{"formula": "NaPdAlF₆", "sg": "P3̄1c, trigonal", "xc": "r2SCAN meta-GGA", "mean atomic volume [A^3/atom]": 12.6}
{"formula": "RbNaTiBr₆", "sg": "P312, trigonal", "xc": "r2SCAN+rVV10", "mean atomic volume [A^3/atom]": 34.6}
{"formula": "EuCrGeO₅", "sg": "Pbam, orthorhombic", "measured": "volume = 11.27 Å³/atom (diffraction)", "xc": "r2SCAN+U", "mean atomic volume [A^3/atom]": 11.4}
{"formula": "LaRh₂Sn₂", "sg": "I4/mmm, tetragonal", "xc": "r2SCAN meta-GGA", "mean atomic volume [A^3/atom]": 22.2}
{"formula": "Ba₂CuAs", "sg": "Fm3̄m, cubic", "xc": "HSE06 hybrid DFT", "mean atomic volume [A^3/atom]": 31.3}
{"formula": "SmMnO₃", "sg": "Pnma, orthorhombic", "measured": "volume = 11.75 Å³/atom (diffraction)", "xc": "r2SCAN meta-GGA", "mean atomic volume [A^3/atom]": 11.7}
{"formula": "Rb₂CaV₃F₁₂", "sg": "R3̄m, rhombohedral", "xc": "r2SCAN+U", "mean atomic volume [A^3/atom]": 16.2}
{"formula": "SrPt₂SnSi", "sg": "P4/nmm, tetragonal", "xc": "r2SCAN meta-GGA", "mean atomic volume [A^3/atom]": 20.5}
{"formula": "Ta₅Mn₆Al", "sg": "Immm, orthorhombic", "xc": "r2SCAN meta-GGA", "mean atomic volume [A^3/atom]": 13.9}
{"formula": "ordered LiAl₀.₅In₀.₅Se₂", "sg": "I4̄, tetragonal", "xc": "DFT (PBEsol)", "mean atomic volume [A^3/atom]": 24.3}
{"formula": "In₂NP", "sg": "P3m1, trigonal", "case": "under biaxial strain of +1.5% in the (0001) plane", "xc": "HSE06 hybrid DFT", "mean atomic volume [A^3/atom]": 20.6}
{"formula": "InTe", "sg": "Fm3̄m, cubic", "measured": "volume = 29.22 Å³/atom (diffraction)", "xc": "DFT (PBEsol)", "mean atomic volume [A^3/atom]": 29.2}
{"formula": "L12 NbCo₃", "sg": "Pm3̄m, cubic", "case": "under uniaxial strain of +0.8% in the [001] direction", "xc": "DFT (PBEsol)", "mean atomic volume [A^3/atom]": 11.6}
{"formula": "NiCuSn2", "sg": "P-3m1", "xc": "r2SCAN meta-GGA", "mean atomic volume [A^3/atom]": 17.7}
{"formula": "CoNiGe₂Si₂", "sg": "R3m, rhombohedral", "case": "5 GPa", "xc": "r2SCAN meta-GGA", "mean atomic volume [A^3/atom]": 13.3}
{"formula": "Cs3Na2NpS6", "sg": "C2/m", "xc": "r2SCAN+rVV10", "mean atomic volume [A^3/atom]": 28.8}
{"formula": "Mn₃O₄F₂", "sg": "Cm, monoclinic", "xc": "r2SCAN+U", "mean atomic volume [A^3/atom]": 10.4}
{"formula": "TaV₅C₄", "sg": "C2/m, monoclinic", "xc": "r2SCAN meta-GGA", "mean atomic volume [A^3/atom]": 10.8}
{"formula": "ordered SrSe₀.₂₅Te₀.₇₅", "sg": "Cmmm, orthorhombic", "xc": "DFT (PBEsol)", "mean atomic volume [A^3/atom]": 34.4}
{"formula": "Ru₅Rh", "sg": "C2/m, monoclinic", "xc": "r2SCAN meta-GGA", "mean atomic volume [A^3/atom]": 13.5}
{"formula": "Ag₂Nb₃S₅F", "sg": "P6₃cm, hexagonal", "xc": "r2SCAN+rVV10", "mean atomic volume [A^3/atom]": 19.7}
{"formula": "Pt8ZnAl2", "sg": "C2/m", "xc": "r2SCAN meta-GGA", "mean atomic volume [A^3/atom]": 14.8}
{"formula": "C₁₀H₈N₂", "sg": "P2₁/c, monoclinic", "case": "3 GPa", "measured": "C10H8N2 (P21/c) at ambient pressure: volume = 10.67 Å³/atom (100 K, diffraction)", "xc": "HSE06+D3", "mean atomic volume [A^3/atom]": 8.8}
{"formula": "NbRh", "sg": "P4/mmm", "measured": "volume = 15.38 Å³/atom (diffraction)", "xc": "r2SCAN meta-GGA", "mean atomic volume [A^3/atom]": 15.6}